r²SCAN+U gives Na₂BaCoV₂O₈ (P3̄, No. 147) a volume per atom of 13 A^3/atom. Experiment gives Na2BaCoV2O8 (P-3m1) a volume of 13.47 Å³/atom (293 K, diffraction). r²SCAN+rVV10 gives GdHBrF (R3̄m, No. 166) a geometric thickness of one layer (without vdW radii) of 7.42 Å, a relaxation strain of the exfoliated layer of 0.0 %, a layer-to-layer distance in the crystal of 10.59 Å and a minimum interlayer atom–atom distance of 3.87 Å. DFT-PBEsol predicts that TiTa2AlC2 (P63/mmc) has a calculated energy band gap of 0.0 eV. r²SCAN+rVV10 predicts that CdZn₂Te₃ (Cc, No. 9) has a shortest Zn–Te bond length of 2.63 Å and a shortest Cd–Te bond length of 2.80 Å. r²SCAN+rVV10 predicts that BaAg₂SnSb₂ (P3̄m1, No. 164) has an absorption cross section per particle volume (C_abs/V) for a small sphere immersed in water, 400 to 700 nm of 12 μm²/μm³ and an absorption cross section per particle volume (C_abs/V) for a small sphere immersed in water, 700 to 1350 nm of 2.5 μm²/μm³. DFT-r2SCAN gives Y₂Pd₃AgSi₄ (P4̄m2, No. 115) a principal EFG component V_zz at the Y site of 2.83 ×10²¹ V/m², a quadrupole asymmetry parameter for yttrium of 0.23, a principal EFG component V_zz at the Ag site of -1.38 ×10²¹ V/m² and a quadrupole asymmetry parameter for silver of 0.00. r²SCAN+U gives Rb₂CoPdCl₆ (R3̄m, No. 166) a principal EFG component V_zz at the Rb site of 0.022 ×10²¹ V/m², a quadrupole asymmetry parameter for rubidium of 0.00, a size of the Rb NMR quadrupolar coupling C_Q of 0.070 MHz, a highest nuclear quadrupole resonance frequency of rubidium of 0.035 MHz, a principal EFG component V_zz at the Co site of 8.34 ×10²¹ V/m² and a quadrupole asymmetry parameter for cobalt of 0.00. DFT-r2SCAN gives Li₄IrTcO₆ (C2, No. 5) an E above hull of 9 meV atom⁻¹, a cohesion energy of 4.85 eV atom⁻¹, a ρ of 6.43 g/cm³ and a ΔE_f with SOC of -1.790 eV atom⁻¹. r²SCAN+rVV10 predicts that TaN(101̄0) [P6̄m2] on top of As₂Se₃(010) has a minimum distance across the interface d_min of 2.85 Å and an interfacial dipole of 0.43 eV. DFT-r2SCAN gives SrCu3Ag2 (P6/mmm) a ρ of 7.567 g/cm³, a mean NN distance of 2.725 Å, a cell length a of 5.419 Å, a unit-cell parameter c of 4.263 Å and an average distance from the Cu site to its 8 nearest neighbors of 2.677 Å. DFT-r2SCAN gives Gd₃ZrO (Pm3̄m, No. 221) a volume per atom of 24 A^3/atom. vdW-DF3-opt2 predicts that a two-dimensional crystal of Sb₂S₂Te (R3m, No. 160) (2 layers thick) (remark: doubtful) has a surface electron affinity of 4.3 eV.